Computed values

Q: What does r²SCAN+rVV10 give for Ba2 Ir1 N1 (space group #122)?
A: The quadrupole coupling size (N) is 2.01 MHz and the highest NQR line (N) is 1.51 MHz.

Task: estimate the r2SCAN result for KLi6TaO6 (space group R-3m) (at 300 K).
Answer: frequency below which heat is carried (50%) 72 cm-1 and frequency below which heat is carried (90%) 300 cm-1

Q: What does r2SCAN give for La2Rh3Ir2B4 (space group Fmmm)?
A: The mean interband ε2 from 800 to 2500 nm is 27.

Task: estimate the r²SCAN+U+rVV10 result for AgCrSnCl6 (space group P312).
Answer: energy of formation -1.09 eV/atom

Task: estimate the HSE06 result for interstitial H (Hᵢ) in germanium diphosphide (space group #55).
Answer: transition level above valence band (+1/-1) 1.24 eV and transition level below conduction band (+1/-1) 0.40 eV

Task: estimate the r²SCAN + spin-orbit coupling result for holes in CdCrO4 (space group Cmcm).
Answer: highest power factor over relaxation time (300 K) 8.1 ×10¹⁰ W/(m K² s), highest power factor over relaxation time (600 K) 24 ×10¹⁰ W/(m K² s) and highest power factor over relaxation time (900 K) 35 ×10¹⁰ W/(m K² s)

Task: estimate the GW (G₀W₀@r²SCAN) result for yttrium hafnate pyrochlore.
Answer: computed band gap 5.40 eV

Task: estimate the derived from AMSET without the carriers' screening of phonons (r²SCAN's bands fitted to HSE06's, with spin-orbit coupling), and from the phonons' Boltzmann equation (r²SCAN+rVV10) result for CuCd2AlSe2S2 (space group Cm).
Answer: peak figure of merit with electrons at 600 K for the lattice scaled from 300 K 0.2

Task: estimate the r2SCAN result for Ba1 Ga2 Se5 Sr1 (space group #61).
Answer: net moment 0.00 μB/atom

Q: What does PBEsol + spin-orbit coupling give for B19 MoIr (space group #51)?
A: The resistivity rise at 300 K is 0.37 % per K, the resistivity at 77 K is 1.4 μΩ cm, the resistivity of 8nm wire along best of three axes at 300 K is 18 μΩ cm, the current weighted mean free path at 300 K is 7.0 nm, the Drude lifetime at 300 K is 10 fs and the electronic thermal conductivity by Wiedemann Franz at 300 K is 62 W/(m K).

Q: What does r²SCAN+rVV10 give for Ta2S (space group P4/nmm)?
A: The volume is 16.9 Å³/atom.
When Ta2S (Pbcm) is measured, the volume is 17.35 Å³/atom (diffraction).

Q: What does r2SCAN give for Y3GeC (space group Pm-3m) (on the lattice of Y3SnC)?
A: The density of states within about 0.2 eV of the Fermi level is 0.453 states/eV per atom.

Q: What does r²SCAN+rVV10 give for ScPd₃(100) grown on InGaN₂(100) [wurtzite (11-20)] (remark: this method failed a lab check: work of separation)?
A: The work of separation is 3.39 J/m².

Q: What does r2SCAN give for Cs1 Li1 S2 Zn1 (space group #119)?
A: The quadrupole coupling size (Li) is 0.020 MHz, the highest NQR line (Li) is 0.010 MHz, the field gradient Vzz (Zn) is 2.56 ×10²¹ V/m², the field gradient's asymmetry (Zn) is 0.00, the quadrupole coupling size (Zn) is 7.55 MHz and the highest NQR line (Zn) is 2.27 MHz.

Q: What does r²SCAN+U give for Ac1 Ba2 O6 Pu1 (space group #14)?
A: The mean Bader charge (Ba) is 1.57 e, the mean Bader charge (Ac) is 2.23 e, the mean Bader charge (Pu) is 2.57 e and the mean Bader charge (O) is -1.32 e.

Task: estimate the HSE06 + spin-orbit coupling result for n-type carriers in F6 O4 Pb1 Zr3 (space group #225).
Answer: Seebeck coefficient at 600 K (doping 1e+18 per cm³) -712 μV/K, Seebeck coefficient at 600 K (doping 1e+19 per cm³) -514 μV/K, Seebeck coefficient at 600 K (doping 1e+20 per cm³) -316 μV/K and Seebeck coefficient at 600 K (doping 1e+21 per cm³) -118 μV/K

Task: estimate the r²SCAN+U result for Ba1 Cu1 O7 P2 (space group #2).
Answer: electrons per atom (filled shells, O 2p) 5.1 and band centre from the valence band top (filled shells, O 2p) -2.87 eV

Q: What does r2SCAN give for As1 Mg2 Pd8 (space group #123)?
A: The mean Bader basin volume (Mg) is 5.4 Å³, the mean Bader basin volume (Pd) is 18.3 Å³ and the mean Bader basin volume (As) is 13.9 Å³.

Q: What does HLE17 give for Co3 Re2 Zn1 (space group #164)?
A: The net moment is 1.04 μB/atom.

Q: What does r2SCAN give for Al1 Ga2 Zr5 (space group #140)?
A: The states at the Fermi level is 0.71 per eV per atom.

Q: What does r2SCAN give for dipotassium tetraborate (space group #2)?
A: The computed least direct gap is 5.55 eV.

Task: estimate the r²SCAN+rVV10 result for Ca₂SiO₄(010) grown on Sr₃SiO₅(110).
Answer: work of separation 1.58 J/m², shortest distance across 2.21 Å and interface dipole 0.38 eV

Q: What does r²SCAN+rVV10 and r²SCAN give for PdSeS (space group P212121) (remark: signs depend on the cell's orientation)?
A: The piezoelectric strain coefficient (d14) is -0.5 pC/N, the piezoelectric strain coefficient (d25) is -1.0 pC/N and the piezoelectric strain coefficient (d36) is -0.4 pC/N.

Q: What does r2SCAN give for H5 Na3 Ni1 (space group #63)?
A: The field gradient Vzz (Ni) is -13.1 ×10²¹ V/m², the field gradient's asymmetry (Ni) is 0.49, the quadrupole coupling size (Ni) is 51.3 MHz and the highest NQR line (Ni) is 26.6 MHz.